Calculated properties

Compound  Symmetry  System  measured  Functional  Remark  Result
MgCd2F6  P42/mnm  -  -  r²SCAN shifted to the HSE06 gap  -  real part of the refractive index at 589 nm with the electric field perpendicular to c 1.48; n<sub>c</sub>(589 nm) 1.51
EuRa<sub>2</sub>B<sub>6</sub>O<sub>12</sub>  R-3  -  -  HSE06 hybrid DFT  -  calculated direct band gap 1.98 eV
Sc5MgIr6  Immm  -  -  r2SCAN meta-GGA  -  reflectivity for light of wavelength 450 nm 34 %; reflectivity for light of wavelength 550 nm 57 %; reflectivity for light of wavelength 633 nm 65 %; reflectivity for light of wavelength 650 nm 66 %
HfSi2  P6222  -  HfSi2 (Cmcm): linear thermal expansion coefficient = 8.6 10⁻⁶/K (298 K)  a learned potential, quasi-harmonic to first order, on a structure that the potential relaxed and DFT didn't  -  MLIP-predicted CLTE at T = 300 K, averaged over the three axes 9.3 ppm/°C; average linear CTE (300–1000 K, MLIP) 10.0 ppm/°C; Grüneisen γ (300 K, ML potential) 1.73; (∂P/∂T)_V at 300 K from a machine-learned interatomic potential 4.03 MPa/K; lattice thermal expansion coefficient (1/a)(da/dT) at 300 K with an ML potential 9.2 ppm/°C; coefficient of thermal expansion in the b direction at 300 K calculated with a machine learning interatomic potential 9.2 ppm/°C
2H-silicon carbide  -  -  -  r2SCAN meta-GGA  signs depend on the cell's orientation  ionic Pockels tensor component r<sub>33</sub>^ion 0.82 pm/V; ionic Pockels tensor component r<sub>51</sub>^ion -0.24 pm/V; ionic Pockels tensor component r<sub>13</sub>^ion -0.41 pm/V
NaAgGaF6  P42nm  -  -  r2SCAN meta-GGA  -  average QTAIM atomic volume of Na 7.8 Å3; average QTAIM atomic volume of Ag 15.5 Å3; average QTAIM atomic volume of Ga 6.6 Å3; average QTAIM atomic volume of F 14.5 Å3
LiAg2SbS4  I-42m  -  -  r2SCAN meta-GGA  -  high-frequency dielectric constant ε<sub>∞</sub> (r2SCAN) 6.37
Ni<sub>2</sub>SrF<sub>6</sub>  P-31m  -  -  r2SCAN meta-GGA  without LO-TO splitting  top zone-centre optical mode 466 cm-1
AlNa<sub>3</sub>Te<sub>3</sub>  P2<sub>1</sub>/c  -  -  r²SCAN+SOC  -  valence-band spin splitting 0.00 meV; valence-band spin-splitting constant 0.00 eV Å; conduction-band spin splitting 0.00 meV; k-linear conduction-band spin-splitting coefficient 0.00 eV Å
In<sub>6</sub>S<sub>7</sub> (hexaindium heptasulfide)  P2<sub>1</sub>/m  -  volume = 22.86 Å³/atom (diffraction)  r2SCAN meta-GGA  -  average volume per atom 23.4 Å^3/atom
Ru<sub>3</sub>CoSb<sub>9</sub>Te<sub>3</sub>  R-3  -  -  r2SCAN meta-GGA  -  magnetic moment 0.00 Bohr magnetons per atom
Sr<sub>3</sub>NiNb<sub>2</sub>O<sub>9</sub> (strontium nickel niobate)  P-3m1  -  -  r2SCAN meta-GGA  -  effective mass of electrons 0.99 mₑ
Li<sub>4</sub>CaB<sub>2</sub>O<sub>6</sub>  Pnnm  N<sub>O</sub> defect, at (x, y, z) = (0.25, 0.86, 0), Wyckoff 4g  -  r²SCAN with HSE06 band edges  -  trap level E<sub>t</sub> − E<sub>v</sub> (+/0) 0.78 eV; trap depth E<sub>c</sub> − E<sub>t</sub> (+/0) 5.90 eV; trap level E<sub>t</sub> − E<sub>v</sub> (0/-) 3.22 eV; trap depth E<sub>c</sub> − E<sub>t</sub> (0/-) 3.46 eV
AlGaMgTe<sub>2</sub>Se<sub>2</sub>  C2  at a temperature of 600 K  -  r²SCAN+rVV10  -  percentage ratio of third-order to harmonic forces under classical thermal sampling 26; 4ph percentage of the scattering rate of heat-carrying modes 15; off-diagonal contribution to lattice thermal conductivity in percent 3
ZnTa<sub>8</sub>  -  thin film exposing the (110) face, ca. 14 Å thick, outermost tantalum exchanged for niobium  -  HISS  -  E<sub>vac</sub> − E<sub>F</sub> 4.89 eV
Co<sub>3</sub>Ag<sub>2</sub>F<sub>8</sub>  C2/m  -  -  r²SCAN+U and HSE06  -  maximum polar-mode LO frequency ω<sub>LO</sub> 480 cm-1